Computed values

Formula & Space group & System & Theory & Remark & Result & observed \\
\hline
orthorhombic Au2Se4SiSr & I222, No. 23 & - & r2SCAN+rVV10 & - & E_f -0.78 eV per atom & - \\
rhombohedral Mg4PdPt2 & R-3m, No. 166 & - & DFT-r2SCAN & - & mean Bader basin volume V_Bader of Mg 6.1 Å³; mean Bader basin volume V_Bader of Pd 22.6 Å³; mean Bader basin volume V_Bader of Pt 37.6 Å³ & - \\
CsCl-type RuZr & - & - & DFT-r2SCAN & - & mean Bader basin volume V_Bader of Zr 13.0 Å³; mean Bader basin volume V_Bader of Ru 21.6 Å³ & - \\
monoclinic Ni2PdTe2 & C2/c, No. 15 & - & DFT-r2SCAN & - & 450 nm reflectance 45 %; 550 nm reflectance 52 %; 633 nm reflectance 60 %; 650 nm reflectance 61 % & - \\
anatase (O2Ti) & - & +2% biaxial strain in the (100) plane & HSE06+BSE & - & exciton binding energy (lowest direct state) 0.345 eV; E_X (lowest bright state) 3.587 eV; index of refraction at 589 nm (excitons included) 2.561 & O2Ti (I41/amd): exciton binding 0.18 eV (for the direct exciton, relative to the direct gap, at 20 K, by photoemission and ellipsometry, on an n-doped single crystal); unstrained O2Ti (anatase, I41/amd): refractive index 2.52 \\
tetragonal NiRhRu & I4mm, No. 107 & - & SevenNet-0 (machine-learned potential) & without LO-TO splitting & ω_max(Γ) 240 1/cm & - \\
MnNi9Ge2 & P4/mmm & - & DFT-r2SCAN & - & magnetisation μ_0M 0.61 T; spin polarization P at the Fermi energy -48 % & - \\
KCdSb & P4/nmm & electrons & r2SCAN + spin-orbit coupling & The undoped crystal's own electrons and holes change the coefficient by 10 μV/K or more up to 10¹⁹ per cm³ at 300 K, up to 10²⁰ at 600 K and up to 10²⁰ at 900 K, and the second set's often at heavier doping and lower temperature too. Those values hang on the gap, and on giving electrons and holes the same relaxation time. r2SCAN usually makes a gap too narrow. HSE06 gives these bands a gap of 0.14 eV & maximum S²σ/τ at 300 K 4.2 ×10¹⁰ W/(m K² s); maximum S²σ/τ at 600 K 6.4 ×10¹⁰ W/(m K² s); maximum S²σ/τ at 900 K 8.5 ×10¹⁰ W/(m K² s) & - \\